First-principles data

Sr2PbI6 (C2/m) by r2SCAN+rVV10 → b-axis hole effective mass 1.2 m_e, effective mass of holes along c* 1.4 m_e, a-axis hole mass mh,a 2.7 m_e
monoclinic Pb₂VO(AsO₄)₂ (P2₁/c) by r2SCAN+U → heat of formation -1.7 eV/atom
InNi2Al (P4/mmm) by DFT (PBEsol) → lowest zone-center optical phonon frequency (negative if imaginary) 124.0 cm^-1
Fe2MnSi (Fm-3m), (111) surface by r2SCAN meta-GGA → surface formation energy 2.4 J m⁻²
Zn2Be11S12 (C2), temperature: 300 by HSE06 hybrid DFT → largest eigenvalue of the κl tensor at 300 K (HSE06 + BTE) 35.11 W/mK, average isotopically pure lattice thermal conductivity at 300 K (BTE, HSE06) 26.20 W/mK, fraction of the scattering of heat-carrying phonons arising from four-phonon (4ph) processes in an HSE06 Boltzmann transport calculation at 300 K 8.6 %, mean free path above which phonons carry half of the heat at 300 K (Boltzmann transport, HSE06) 53.6 nm, BTE-calculated a-axis lattice thermal conductivity κL at T = 300 K at the HSE06 level 35.04 W/mK, lattice thermal conductivity κb at 300 K from HSE06 BTE calculations 34.70 W/mK
monoclinic Rb₃Pr₂SmSe₆ (C2/m) by r2SCAN+rVV10 → energy separation ΔE to the next valence band 0.00 eV
trigonal BiSnSbO₆ (P312), Sb-site W (WSb) by HSE06 hybrid DFT (remark: further charges may be stable) → ε(+1/0) − Ev 2.51 eV, Ec − ε(+1/0) 0.94 eV, ε(0/−1) − Ev 3.12 eV, Ec − ε(0/−1) 0.33 eV
orthorhombic Ba₃Al₂N₄ (Pnna), T = 300 K by r2SCAN meta-GGA → median group velocity vg of the heat carriers in the most thermally resistive direction 1.6 km s⁻¹, median relaxation time of heat-carrying phonons along the lowest-κ direction 8.5 ps
cubic Ni₆Ga₂H (Fm3̄m) by r2SCAN meta-GGA → unscreened intraband plasma energy 3.38 eV, lowest-energy plasmon 17.95 eV, LSPR quality factor −ε′/ε″ (λ = 633 nm) 0.62, total solar absorptance of an opaque surface 32 %, luminous transmittance of a 10 nm thick film 21 %, interband ε2 averaged over 800–2500 nm 56
hexagonal La₁₀Sn₃Ge₃ (P6̄2m) by r2SCAN meta-GGA → EFG tensor eigenvalue Vzz for Sn 6.58 ×10²¹ V/m², electric field gradient asymmetry η at the tin nucleus 0.47, EFG tensor eigenvalue Vzz for Ge 5.18 ×10²¹ V/m², electric field gradient asymmetry η at the germanium nucleus 0.99, Ge quadrupolar coupling magnitude 24.5 MHz, maximum germanium nuclear quadrupole resonance (NQR) frequency 3.74 MHz
orthorhombic CdZn₂STe₂ (C222) by HSE06 hybrid DFT → mean atomic volume 25 Å3/atom
Zr2S3Se (P-3m1) by rVV10 → lowest zone-center optical phonon frequency (negative if imaginary) 61.39 cm^-1
spinel ZnCo₂O₄ by r2SCAN meta-GGA → net magnetization 0.0 Bohr magnetons per atom
tetragonal InGaAl₂P₄(100) slab (I4̄2m), 13.9 Å thick film by r2SCAN+rVV10 → calculated energy gap 1.5 eV
beta-MoB (Cmcm), +1% biaxial strain in the (010) plane by optB88-vdW → lowest zone-center optical phonon frequency (negative if imaginary) 183.9 cm^-1
monoclinic Sc₃MgN (C2/m) by r2SCAN meta-GGA → EFG tensor eigenvalue Vzz for Mg 0.58 ×10²¹ V/m², electric field gradient asymmetry η at the magnesium nucleus 0.81, Mg quadrupolar coupling magnitude 2.78 MHz, maximum magnesium nuclear quadrupole resonance (NQR) frequency 0.758 MHz, EFG tensor eigenvalue Vzz for N 0.80 ×10²¹ V/m², electric field gradient asymmetry η at the nitrogen nucleus 0.23
orthorhombic Ca₂MgPAs (Cmc2₁) by WC (remark: doubtful: it includes the strain energy of another functional's geometry) → heat of formation -1.1 eV/atom
YNi5Sn2 (Immm) by r2SCAN meta-GGA → unscreened intraband plasma energy 3.73 eV, unscreened plasma energy (minimum over polarisation directions) 3.61 eV, lowest-energy plasmon 14.38 eV, LSPR quality factor −ε′/ε″ (λ = 633 nm) 0.42, total solar absorptance of an opaque surface 38 %, luminous transmittance of a 10 nm thick film 36 %
WC-type MoN (P6̄m2) by r2SCAN, Reuss's bound at 300 K → Reuss bulk modulus KR at 300 K (r2SCAN) 352.5 GPa [measured: MoN (hexagonal delta, P63mc): bulk modulus 335 GPa (powder, synchrotron XRD in diamond-anvil cell)]
triclinic Ba₂P₂TeO₉ (P1̄) by r2SCAN meta-GGA → gravimetric heat capacity (T = 300 K) 0.412 J/(g K)
In (101)/Sc₂Si₂O₇ (110) interface by r2SCAN+rVV10 with HSE06 band edges → n-type SBH 1.58 eV
monoclinic Ba₃Zr₂VO₉ (C2/m) by r2SCAN+U → mean atomic volume 14 Å3/atom
tetragonal BiSbOS₂ (P4/nmm) by r2SCAN+rVV10 → single-layer thickness (outermost atoms, center to center) 10.45 Å, strain ε of the layer when freed from the bulk 0.0 %, interlayer d-spacing of the bulk 13.70 Å, nearest atom-pair distance across the interlayer gap 3.41 Å
trigonal AgMnIrO₆ (P3̄1c) by r2SCAN meta-GGA → average Mn spin magnetic moment within the atomic sphere 2.39 μB